Compound; Symmetry; System; observed; Theory; VBM depth below vacuum [eV]
cubic CdS (100) surface; F-43m, No. 216; a half layer of Cd termination above S, from the bulk band edges; CdS (P63mc): surface ionisation energy 7.26 eV (photoemission); r2SCAN; 5.83